First-principles data

Within DFT-r2SCAN, ZnFe3B2 (C2/m, no. 12) is found to have a largest spin moment within a sphere of 2.26 μB.

MnSe2O5 (Pbcn) was studied in r2SCAN+U, where its largest spin moment within a sphere equals 4.27 μB, its mean spin splitting in the top 1 eV of filled states equals 0.058 eV, its mean spin splitting in the bottom 1 eV of empty states equals 0.039 eV and its best other order less best altermagnet equals 0.5 meV per magnetic atom.

Within DFT-r2SCAN, RhFeCaC2 (I-4m2, no. 119) is found to have a largest spin moment within a sphere of 1.23 μB.

NiFeSrAs2 (I-4m2, no. 119) was studied in DFT-r2SCAN, where its largest spin moment within a sphere equals 2.67 μB.

LaFeRuGe2 (I-4m2) was studied in DFT-r2SCAN, where its largest spin moment within a sphere equals 2.77 μB.

Pu2Ag2O7 (C2/m, no. 12) was studied in r2SCAN+U, where its largest spin moment within a sphere equals 2.53 μB and its best other order less best altermagnet equals -7.6 meV per magnetic atom.

Within DFT-r2SCAN, SrCoOSe (P63mc) is found to have a largest spin moment within a sphere of 2.17 μB and a best other order less best altermagnet of -22 meV per magnetic atom.

NiPt (P2/m) was studied in DFT-r2SCAN, where its largest spin moment within a sphere equals 1.12 μB. As measured, Ni0.5Pt0.5 (alloy, Fm-3m) has an ordered moment of 0.28 μB (for Ni, magnetic diffuse neutron scattering).

Within r2SCAN+rVV10, PuPb2Tl3Te6 (C2/m, no. 12) is found to have a largest spin moment within a sphere of 4.63 μB.

UPaK2Se4 (P2/m, no. 10) was studied in r2SCAN+rVV10, where its largest spin moment within a sphere equals 2.65 μB.

CoCrV6 (Pm-3, no. 200) was studied in DFT-r2SCAN, where its largest spin moment within a sphere equals 1.36 μB.

Within DFT-r2SCAN, Sn3AlV12 (Pmmm, no. 47) is found to have a largest spin moment within a sphere of 1.45 μB.

Within DFT-r2SCAN, Ir2MnZr (P4/mmm, no. 123) is found to have a largest spin moment within a sphere of 3.91 μB.

VTaGaO6 (P4_2nm, no. 102) was studied in r2SCAN+U, where its largest spin moment within a sphere equals 0.82 μB, its mean spin splitting in the top 1 eV of filled states equals 0.020 eV, its mean spin splitting in the bottom 1 eV of empty states equals 0.048 eV and its best other order less best altermagnet equals -0.1 meV per magnetic atom.

CeTeCl (P4/nmm, no. 129) was studied in r2SCAN+rVV10, where its largest spin moment within a sphere equals 1.01 μB.

Within r2SCAN+U, W2TiAlO8 (P-1, no. 2) is found to have a largest spin moment within a sphere of 0.87 μB and a best other order less best altermagnet of -28 meV per magnetic atom.

Within r2SCAN+U, Ru2NiSrO8 (C2/m, no. 12) is found to have a largest spin moment within a sphere of 1.58 μB.

WMnCa2O6 (R3, no. 146) was studied in r2SCAN+U, where its largest spin moment within a sphere equals 4.13 μB. Experimentally, WMnCa2O6 (P21/c) has an ordered moment of 4.91 μB (for Mn, 1.9 K, neutron powder diffraction).

Within r2SCAN+rVV10, NpSe2Br2 (C2/m, no. 12) is found to have a largest spin moment within a sphere of 3.19 μB.

Within DFT-r2SCAN, MnCeNa2S4 (Imma, no. 74) is found to have a largest spin moment within a sphere of 4.37 μB and a best other order less best altermagnet of -4.4 meV per magnetic atom.

Within DFT-r2SCAN, SnAuU (P6_3/mmc, no. 194) is found to have a largest spin moment within a sphere of 2.81 μB and a best other order less best altermagnet of -94 meV per magnetic atom. In the lab, SnAuU (alloy, P63/mmc) shows an ordered moment of 1.1 μB (for U, neutron powder diffraction).

NbZnF6 (P312, no. 149) was studied in DFT-r2SCAN, where its largest spin moment within a sphere equals 0.48 μB.

Within r2SCAN+rVV10, Cs2LaGdS4 (P-3m1) is found to have a largest spin moment within a sphere of 6.98 μB.

Fe7Ba2O18 (P-1, no. 2) was studied in r2SCAN+U, where its largest spin moment within a sphere equals 3.23 μB.